Simulation summary

Compound  Symmetry  Case  Functional  Result  expt.
La3Si3F2  Cmcm  -  DFT (PBEsol)  cell volume per atom 20.2 Å³/atom  -
CaPb3N  Pm-3m  -  DFT (PBE)  cell volume per atom 26.9 Å³/atom  -
PbCl2 (lead(II) chloride)  Fm-3m  -  optB88-vdW  cell volume per atom 29.1 Å³/atom  PbCl2 (Pnma): volume 25.91 Å³/atom (diffraction)
HfTaNbN3  I4mm  -  PET-MAD-S 1.6 (machine-learned potential)  min. optical phonon freq. at Γ (imag. as negative) 101.5 cm^-1  -
NiB (nickel monoboride)  Cmcm  -1.2% biaxial strain in the (100) plane  DFT (PBEsol)  total EPC strength λ 0.196; electron mean free path at 300 K 13.11 nm  -
SrTa2N2  P-3m1  -  r2SCAN meta-GGA  E_f -0.86 eV per atom  -
ScTiRu6B  F-43m  -  the learned potential PET-MAD, at its own relaxed structure and not DFT's  volume V from ML-potential-only geometry optimization 13.84 Å³/atom; formation energy of the structure optimised solely with a machine-learnt potential -0.280 eV per atom; energy above the convex hull after relaxation with a machine-learned potential alone 197 meV atom⁻¹  -
CaCO3 (calcium carbonate)  P21/m  -  r2SCAN+rVV10  magnetic moment 0.00 μB/atom  -
Ba2La2Mn4O11  I4/mmm  double counting: following, kelvin: 600  PBEsol+DMFT at 600 K, paramagnetic  paramagnetic bandgap E_g calculated with DMFT 0.8 eV; largest long-lived local moment of the paramagnet along a single axis from dynamical mean-field theory 3.9 Bohr magnetons; max. local √⟨m_z²⟩ (DMFT) 3.96 Bohr magnetons  -
GaAlPSb  Pmm2  -1.2% uniaxial strain along [010]  DFT (PBEsol)  largest Sb–ligand distance in the first coordination shell 2.610 Å; mean strain normal to the load axis 0.299 %  -
Ca3P2 (calcium phosphide)  P-3m1  +2% uniaxial strain along [11-20]  DFT (PBEsol)  static dielectric constant ε_0 17.3  -
Ca2OI2  R-3m  -  r2SCAN+rVV10  E_f -2.13 eV per atom  -